First-principles data

| crystal | symmetry | case | experimental value | method | cell volume per atom [Å³/atom] |
|---|---|---|---|---|---|
| Cu2VTe4 | P-42m, tetragonal | - | - | SCAN+rVV10 | 27 |
| TiRuS3 | P21/m, monoclinic | - | - | r2SCAN+rVV10 | 17 |
| CaCoAuP | P4/nmm, tetragonal | - | - | DFT (r2SCAN) | 18 |
| CdMn7O12 | Im-3 | - | - | r2SCAN+U | 10 |
| L21 CuAuZn2 | - | - | volume 14.26 Å³/atom (diffraction) | DFT (r2SCAN) | 14 |
| YbNi3Ga2 | P6/mmm, hexagonal | - | - | DFT (r2SCAN) | 15 |
| K2TaNbO6 | Cm | - | - | MACE-MPA-0 (machine-learned potential) | 13 |
| empressite (AgTe) | - | - | volume 25.74 Å³/atom (diffraction) | r2SCAN+D3 | 26 |
| Y5NiS4 | C2/m | - | - | DFT (r2SCAN) | 21 |
| Fe2CoGe | P4/mmm, tetragonal | ε_biax = -0.5% in the (100) plane | - | r2SCAN+rVV10 | 12 |
| RaSrCl4 | P4/mmm, tetragonal | - | - | r2SCAN+rVV10 | 31 |
| TaZn3 | Pm-3m, cubic | - | - | r2SCAN+rVV10 | 15 |
| Li3Lu3Zn2Ag | P-62m, hexagonal | - | - | r2SCAN+SOC | 20 |
| TlBiTe2 | R3m, rhombohedral | - | - | HISS | 36 |
| MoIrZn | P4mm, tetragonal | - | - | AM05 | 14 |
| TiAgB | Cmcm, orthorhombic | ε_biax = +2.4% in the (100) plane | - | hybrid DFT (HSE06) | 13 |